First-principles data

DFT-r2SCAN gives tetragonal TiTaMnRh (P4mm) a mean Bader basin volume (Ti) of 9.6 Å³, a mean Bader basin volume (Ta) of 14.4 Å³, a mean Bader basin volume (Mn) of 14.6 Å³ and a mean Bader basin volume (Rh) of 19.0 Å³.
DFT-r2SCAN gives Sc3Zr3MnBi2 (P-62m) a states at Fermi level with spin-orbit coupling of 0.95 per eV per atom.
DFT-r2SCAN predicts that tetragonal PdPtCuSn (I-4m2) has a nearest neighbours (Pd–Cu) of 2.76 Å, a nearest neighbours (Pd–Sn) of 2.76 Å and a nearest neighbours (Pt–Cu) of 2.76 Å.
PET-OMAD-S (machine-learned potential) predicts that orthorhombic WAlO4 (Cmmm) (remark: without LO-TO splitting) has a top optical phonon of 865 cm-1.
DFT-r2SCAN gives tetragonal MgTiRh2 (P4/mmm) an absorption of a small sphere in water (400 to 700 nm) of 12 μm²/μm³ and an absorption of a small sphere in water (700 to 1350 nm) of 4.6 μm²/μm³.
DFT-PBEsol gives ZrIrAl (P63/mmc) a volume of 17.0 Å³/atom.
r²SCAN shifted to the HSE06 gap gives Fr2EuAgF6 (Fm-3m) an onset of direct absorption at 10 per μm of 2.95 eV, a direct absorption at 589 nm of 0.00 per μm and an efficiency of an ideal solar cell 0.5 μm thick by direct absorption of 5.8 %.
DFT-PBEsol predicts that tetragonal ScPt3Al2 (P4/mmm) has a calculated band gap of 0.00 eV.
DFT-r2SCAN predicts that double perovskite Sr2LuNbO6 has a quadrupole coupling size (Lu) of 215 MHz, a highest NQR line (Lu) of 46.0 MHz, a field gradient Vzz (Nb) of 1.13 ×10²¹ V/m², a field gradient's asymmetry (Nb) of 0.68, a quadrupole coupling size (Nb) of 8.72 MHz and a highest NQR line (Nb) of 1.40 MHz.
PBE0 gives a W-for-Hf substitution paired with a Zr-for-Hf substitution (WHf–ZrHf) in baddeleyite-type hafnium oxide a transition level above valence band (+2/+1) of 3.17 eV, a transition level above valence band (+1/0) of 3.85 eV and a transition level above valence band (0/-1) of 5.61 eV.
r²SCAN with spin–orbit coupling gives monoclinic BaPd(SO4)2 (C2/m) (remark: The undoped crystal's own electrons and holes change the coefficient by 10 μV/K or more up to 10¹⁸ per cm³ at 900 K, and the second set's often at heavier doping and lower temperature too. Those values hang on the gap, and on giving electrons and holes the same relaxation time. r2SCAN usually makes a gap too narrow. HSE06 gives these bands a gap of 3.32 eV; The holes are so heavy that they may hop rather than move in bands, which the calculation assumes) a undoped conductivity over relaxation time (900 K) of 0.0010 ×10¹⁸ per Ω m s.
DFT-HSE06 predicts that cubic BaSnF6 (barium hexafluorostannate) (Fm-3m) has a calculated band gap of 8.17 eV.
DFT-r2SCAN gives rhombohedral RhPt3Al4 (R3) a states at Fermi level with spin-orbit coupling of 0.43 per eV per atom and a cohesive energy with spin-orbit coupling of 5.43 eV/atom.
DFT-PBEsol predicts that the cubic NaTl2AlF6(110) surface (Fm-3m) (11.7-Å-thick slab) has a surface energy of 0.34 J/m2.
DFT-r2SCAN predicts that tetragonal Cr5Ru3 (P4/mmm) has a volume of 12.3 Å³/atom.
AMSET without the carriers' screening of phonons (r²SCAN's bands fitted to HSE06's, with spin-orbit coupling) gives orthorhombic AgCuB2Se4 (P2221) (temperature: 900, bands: hse06, carriers: electrons, doping: 19) a Seebeck coefficient with 10¹⁹ electrons per cm³ at 900 K by AMSET of -336 μV/K, a peak power factor with electrons at 900 K by AMSET of 10.6 μW/(cm K²), a peak power factor with electrons at 900 K by AMSET along the best axis of 19.1 μW/(cm K²), a ratio of the best axis's peak power factor with electrons at 900 K by AMSET to the worst axis's at that doping of 6.3 and a peak figure of merit with electrons at 900 K for an assumed lattice of 0.66.
r²SCAN+U gives rhombohedral BiMoF6 (R-3) an energy above hull of 56 meV/atom, a density of 5.36 g/cm³ and a formation energy with spin-orbit coupling of -2.578 eV/atom.
DFT-r2SCAN predicts that Mg2Rh2PdZn5 (P4/mbm) has a resistivity times mean free path along worst axis of 19.3 ×10⁻¹⁶ Ω m².
DFT-r2SCAN gives monoclinic CoRhPt (C2/m) a field gradient Vzz (Rh) of 1.13 ×10²¹ V/m².
DFT-r2SCAN predicts that GaAl3N3P (Cm) (+1.5% biaxial strain in the (010) plane) has a longest distance from P to its first shell of neighbours of 2.263 Å and a strain normal to the (010) plane of -0.853 %.
DFT-r2SCAN gives the orthorhombic TiNb2C3(010) surface (Immm) a work function of 3.62 eV.
r²SCAN+rVV10, against HSE06's band edges predicts that C on N's site in GaAl2N3 (Cmc21) has a defect's donor level, below the conduction-band bottom of 4.06 eV, a defect's acceptor level, above the valence-band top of 1.61 eV, a defect's deepest level, from the nearer band edge of 1.61 eV, a peak energy of the acceptor's emission of 2.52 eV and a defect's classical barrier to capture of 2.33 eV.
r²SCAN+rVV10 gives Cs2SrThSe4 (P2/m) an elastic constant (C46) of 7.9 GPa.
r²SCAN with HSE06 band edges predicts that a vacant O site (VO) in CaO (calcium oxide) (remark: further charges may be stable) has a zero phonon line (electron capture at charge +2) of 3.19 eV, a mean phonon energy (electron capture at charge +2) of 54 meV and an emission peak if radiative (electron capture at charge +2) of 2.41 eV.
r²SCAN+rVV10 predicts that triclinic NF3 (nitrogen trifluoride) (P-1) has an energy of formation of -0.57 eV/atom.
r²SCAN with HSE06 band edges predicts that a Zr-for-Y substitution (ZrY) in trigonal Rb2TbYO4 (P-3m1) (remark: further charges may be stable; 4f levels left out) has a transition level above valence band (+1/0) of 4.45 eV and a transition level below conduction band (+1/0) of 0.86 eV.
r²SCAN+rVV10 gives monoclinic BaAl2As2 (P21/c) a hole mass (at 11° from the normal to the ab plane) of 0.59 m_e, a hole mass (along b) of 0.71 m_e and a hole mass (at 11° from a) of 1.1 m_e.
r²SCANh gives B2 ZrRu (Pm-3m) an energy of formation of -0.82 eV/atom. Experimentally, it has a formation enthalpy of -137 kJ/mol (calorimetry).
DFT-PBEsol gives monoclinic Ag2CdSiSSe3 (Cm) a volume of 24.0 Å³/atom.
DFT-r2SCAN gives rhombohedral YMg2Pd4Sn (R-3m) an electrons per atom (filled shells, Sn 5p) of 3.2 and a band centre from the Fermi level (filled shells, Sn 5p) of -3.57 eV.
r²SCAN+rVV10 predicts that orthorhombic Cs2LiVS4 (Fddd) has a field gradient Vzz (Cs) of 2.59 ×10²¹ V/m², a field gradient's asymmetry (Cs) of 0.34, a quadrupole coupling size (Cs) of 0.215 MHz, a highest NQR line (Cs) of 0.045 MHz, a field gradient Vzz (Li) of -0.055 ×10²¹ V/m² and a field gradient's asymmetry (Li) of 0.36.
DFT-r2SCAN gives monoclinic Bi2MgPtO6 (P21/c) a gap slope with pressure of 10.6 meV/GPa, a calculated gap slope with log volume of -1.09 eV, a calculated least direct gap slope with log volume of -1.43 eV and a hydrostatic bulk modulus of 103 GPa.